DFT results

C15 ZrMo2 (Fd-3m), on the r2SCAN structure by RPA (remark: from hcp Zr) → E_f -0.1 eV atom⁻¹ [measured: formation enthalpy = -17.4 kJ/mol (powder, high-temperature direct synthesis calorimetry)]
Sr2ZrIrO6 (C2/m) by PBEsol → V/N 13 Å3/atom
chalcopyrite MgGeP2, vacancy-mediated magnesium self-diffusion, ion charge: 2, path: the easiest by r²SCAN on a learned potential's paths → activation barrier for hopping 0.64 eV
Hg5Cu3 (P4/mmm) by GAM (remark: doubtful: it relaxed to a cell whose proportions differ from the given one's by over 8%) → V/N 20 Å3/atom
Ag2MgGeSe4 (I-4), free holes by HSE06 with spin–orbit coupling → highest power factor normalised by the relaxation time at room temperature 12 ×10¹⁰ W/(m K² s), highest power factor normalised by the relaxation time at 600 K 29 ×10¹⁰ W/(m K² s), highest power factor normalised by the relaxation time at 900 K 41 ×10¹⁰ W/(m K² s)
ZnAl2TeSe3 (P1) by r²SCAN and r²SCAN+rVV10 → n for E ∥ (θ = 65° from z, φ = 41° from x) 2.465, n for E ∥ (θ = 67° from z, φ = −61° from x) 2.479, n for E ∥ (θ = 35° from z, φ = 172° from x) 2.488
Ca4BiTe2Br (I4/mmm), at 0.5 GPa by HSE06 → theoretical band gap Eg 1.8 eV
Tl3PO4 (P63), (13-40) surface, ending in half a plane of Tl2O2 over 2 Tl, PO, 2 O, half a plane of Tl2O2 and 2 Tl, from the bulk band edges by HSE06 → surface IP 5.5 eV
C20H40N4P2 (P-1) by r²SCAN+rVV10 → Pugh's ratio B/G 1.90, longitudinal wave velocity 3.96 km s⁻¹, transverse sound velocity 2.20 km s⁻¹, mean acoustic wave velocity 2.45 km s⁻¹, TD 360 K, minimum lattice thermal conductivity 1.1 W/(m K)
MnP-type NiSi (Pnma), +1% [100] uniaxial strain by r2SCAN → lowest ω_opt(Γ) (< 0 if imaginary) 162.1 cm⁻¹
Ba7Sc(BO3)6 (R-3) by r2SCAN → electronic density of states at the Fermi level N(EF) 0.37 per eV per atom
La2Mo2Si2C (C2/m) by r2SCAN → E_f -0.6 eV atom⁻¹
Rb2(OH)Br (P21/m), free holes by HSE06 with spin–orbit coupling → Seebeck coefficient at 900 K and a carrier concentration of 1e+18 cm⁻³ 872 μV/K, Seebeck coefficient at 900 K and a carrier concentration of 1e+19 cm⁻³ 674 μV/K, Seebeck coefficient at 900 K and a carrier concentration of 1e+20 cm⁻³ 475 μV/K, Seebeck coefficient at 900 K and a carrier concentration of 1e+21 cm⁻³ 277 μV/K
ScGa2 (Imma) by r2SCAN → modulus of elasticity in shear 55.1 GPa, Young's modulus E 137 GPa, Poisson's ratio ν 0.24, density 5.77 g/cm³, modulus of hydrostatic compression 88.3 GPa, universal anisotropy 0.31
Hf5VSi4 (P4/m) by r2SCAN → Drude plasma frequency 2.17 eV, √⟨v_F²⟩ 2.84 ×10⁵ m/s, λ × ρ0 31.9 ×10⁻¹⁶ Ω m², minimum plasma energy ħω_p 2.05 eV, max. plasma freq. 2.23 eV, ρ0λ along the best axis 31.2 ×10⁻¹⁶ Ω m²
(010) Li2CdSiO4 surface (Pmn21), top layer Li2O2, then O by r2SCAN → change in distance of the outermost O atoms from the slab midplane on relaxation -0.07 Å, change in distance of the outermost Li atoms from the slab midplane on relaxation -0.16 Å
K2NaCuGeSi3 (Pmn21) by r2SCAN → net spin moment 0.0 μ_B/atom
PtGe2 on β-Ga2O3(010) by r²SCAN with HSE06 band edges (remark: this method failed its lab check) → electron Schottky barrier 0.62 eV, hole Schottky barrier 3.57 eV
(100) Rh2Pt surface (I4/mmm), t_film = 8.1 Å by mBEEF → workfunction 4.9 eV
ordered InP0.75As0.25 (P3m1) by RS-DDH → theoretical widest gap in the density of states around EF 0.915 eV, theoretical electronic gap between occupied and empty levels 0.915 eV
CHA-type SiO2 by r2SCAN → occupation n_3p per Si atom 0.9, centroid of the occupied Si 3p PDOS (E_VBM = 0) -4.51 eV, occupation n_2p per O atom 5.2, centroid of the occupied O 2p PDOS (E_VBM = 0) -2.68 eV
Hf8C3N4 (C2/m) by r2SCAN → 44 component of the elastic stiffness tensor in Voigt notation 168 GPa, 55 component of the elastic stiffness tensor in Voigt notation 166 GPa, 66 component of the elastic stiffness tensor in Voigt notation 161 GPa, 15 component of the elastic stiffness tensor in Voigt notation 1.7 GPa, 25 component of the elastic stiffness tensor in Voigt notation -0.2 GPa, 35 component of the elastic stiffness tensor in Voigt notation 1.4 GPa
Cu2Ga2SeS3 (C2), 300 K by r2SCAN → κL 9.1 W/(m K), κL (isotopically pure) 9.1 W/(m K), κL at 100 nm grain size 3.5 W/(m K), phonon thermal diffusivity 4.7 mm²/s, volumetric heat capacity at constant volume 1.95 MJ/(m³ K), heat-capacity-weighted phonon–phonon linewidth in per cent of frequency 2.5
Ag4CdSi2S7 (Cc), S vacancy, site 4a at 0.43 0.28 0.94, in the growth that favours it most by r²SCAN with HSE06 band edges (remark: further charges may be stable) → formation energy with the Fermi level at midgap 1.77 eV